Q: What does HSE06 give for Li5SiN3 (C2221)?
A: The calculated VBM–CBM gap is 4.4 eV.

Task: estimate the DD-RSH-CAM with spin-orbit coupling result for (SeCl3)(SO3Cl) (R-3).
Answer: calculated VBM–CBM gap 5.2 eV

Experimentally, In0.5Al0.5P (alloy, F-43m) has a smallest direct gap of 2.69 eV (film, 5 K).
Q: What does HSE06 give for ordered In0.5Al0.5P (Pna2_1)?
A: The calculated VBM–CBM gap is 2.5 eV.

Task: estimate the HSE06 result for Y2OS2 (P21/c).
Answer: calculated VBM–CBM gap 3.6 eV

Experimentally, unstrained CaF2 (Fm-3m) has a band gap of 12.2 eV.
Q: What does HSE06@PBE give for cubic CaF2 (-1% equibiaxial strain in (111))?
A: The calculated VBM–CBM gap is 9.5 eV.

Task: estimate the HSE06 result for NaLu2NbO6 (P21).
Answer: calculated VBM–CBM gap 5.5 eV

Q: What does HSE06@PBE give for elpasolite Cs2AgSbCl6?
A: The calculated VBM–CBM gap is 2.2 eV.

Task: estimate the r²SCAN result for NbVAs (P4/nmm).
Answer: calculated VBM–CBM gap 0.0 eV

In experiments on Al0.5In0.5N (alloy, wurtzite, P63mc), the optical gap is 2.56 eV (film, sputtered on sapphire, degenerate n-type 10^20-10^21 cm-3, Burstein-Moss shifted).
Q: What does HSE06@PBE give for ordered Al0.5In0.5N (P4/mmm)?
A: The calculated VBM–CBM gap is 2.4 eV.

Q: What does HSE06 give for BaSrZr2O6 (P4/mmm)?
A: The calculated VBM–CBM gap is 4.8 eV.

Task: estimate the HSE06 result for KSeO2Cl (P2_1/m).
Answer: calculated VBM–CBM gap 2.9 eV

Q: What does HSE06 give for RbLiHfF6 (Cmcm)?
A: The calculated VBM–CBM gap is 9.4 eV.

Experiment gives Ga0.25Al0.75N (alloy, wurtzite, P63mc) a band gap of 5.25 eV (film, 300 K, deep-UV photoluminescence).
Task: estimate the GW (G0W0@PBE) result for ordered Ga0.25Al0.75N (P3m1).
Answer: calculated VBM–CBM gap 4.6 eV

Task: estimate the vdW-DF-cx result for ScIn3Br6 (R-3).
Answer: calculated VBM–CBM gap 2.1 eV

Experimentally, BN (phase not stated) has a band gap of 6.4 eV (300 K, indirect).
Q: What does HSE06@PBE give for BN (Fmm2)?
A: The calculated VBM–CBM gap is 4.7 eV.

Task: estimate the r2SCAN0 result for NaAlF4 (Cmcm).
Answer: calculated VBM–CBM gap 10.6 eV

Task: estimate the DD-r2SCANH with spin-orbit coupling result for CsKCl2F2 (I4mm).
Answer: calculated VBM–CBM gap 6.9 eV

Q: What does r2SCAN+rVV10 give for NaSn2Bi2 (R-3m)?
A: The calculated VBM–CBM gap is 0.0 eV.

Experimentally, CdF2 (Fm-3m) has a band gap of 8.0 eV (cubic fluorite).
Task: estimate the optB88-vdW result for fluorite CdF2.
Answer: calculated VBM–CBM gap 2.9 eV

Q: What does r²SCAN give for cubic perovskite ScRh3B?
A: The calculated VBM–CBM gap is 0.0 eV.

When AgIn2 (I4/mcm) is measured, the band gap is 0 eV (C16, a metal, no gap).
Q: What does revPBE give for CuAl2-type AgIn2?
A: The calculated VBM–CBM gap is 0.0 eV.

Measurements on unstrained CeO2 (cubic, Fm-3m) find a band gap of 3.2 eV.
Q: What does r2SCAN0 give for cubic CeO2 (+2% equibiaxial strain in (111))?
A: The calculated VBM–CBM gap is 4.5 eV.

In the lab, InP (F-43m) shows a band gap of 1.35 eV (sphalerite, at Γ).
Q: What does PBE0@PBE give for zinc-blende InP?
A: The calculated VBM–CBM gap is 2.0 eV.

Q: What does r²SCAN give for Tl2TiO3 (Cmcm)?
A: The calculated VBM–CBM gap is 2.2 eV.

Measurements on CdSe (F-43m) find a band gap of 1.67 eV (zincblende).
Q: What does r2SCAN+rVV10 give for cubic CdSe (F-43m)?
A: The calculated VBM–CBM gap is 1.0 eV.

Experimentally, LiIrGa2 (Fm-3m) has a band gap of 0 eV (a metal, no gap).
Task: estimate the LDA result for LiIrGa2 (Fm-3m).
Answer: calculated VBM–CBM gap 0.0 eV

Task: estimate the HSE06@PBE result for In3GaTe2Se2 (P3m1) (uniaxially strained by +2% along [1-100]).
Answer: calculated VBM–CBM gap 0.7 eV

As measured, unstrained NiB (Cmcm) has a band gap of 0 eV (metallic, no gap).
Q: What does PBEsol give for NiB (Cmcm) (-0.8% biaxial strain in the (100) plane)?
A: The calculated VBM–CBM gap is 0.0 eV.

Q: What does HSE06 give for CuNbSe2 (P6_3mc)?
A: The calculated VBM–CBM gap is 0.3 eV.

Task: estimate the HSE06 result for Pb(OH)2 (P-3m1).
Answer: calculated VBM–CBM gap 2.1 eV

Task: estimate the rev-vdW-DF2 result for In2GaP2As (Imm2).
Answer: calculated VBM–CBM gap 0.4 eV

Task: estimate the r²SCAN result for La10Ni2Sb5 (Amm2) (NM calculation).
Answer: calculated VBM–CBM gap 0.0 eV